1. HfHgLaSb3 (No. 11): MACE-MPA-0 (machine-learned potential) (remark: without LO-TO splitting) highest Γ-point phonon frequency 136 cm⁻¹
2. Ca3CoO12Se4 (No. 88): r2SCAN+U (remark: without LO-TO splitting) highest Γ-point phonon frequency 862 cm⁻¹
3. tin disulfide (No. 227): rVV10 (remark: without LO-TO splitting) highest Γ-point phonon frequency 297 cm⁻¹ [experiment: SnS2 (P-3m1): highest zone-centre phonon 339 cm⁻¹ (single crystal, room-temperature far-infrared reflectivity)]
4. Bi2Sc3Se (No. 71): PBEsol (remark: without LO-TO splitting) highest Γ-point phonon frequency 227 cm⁻¹
5. LaMg (No. 63), cell parameters taken from LaIn: SG4 (remark: without LO-TO splitting) highest Γ-point phonon frequency 279 cm⁻¹
6. BiInS6Sb2 (No. 8), P = 4 GPa: HSE06+D3(BJ) (remark: without LO-TO splitting) highest Γ-point phonon frequency 325 cm⁻¹
7. thallium(I) arsenate (No. 173): r2SCAN (remark: without LO-TO splitting) highest Γ-point phonon frequency 797 cm⁻¹
8. Bi2GeSe4 (No. 166), P = 1 GPa: rVV10 (remark: without LO-TO splitting) highest Γ-point phonon frequency 176 cm⁻¹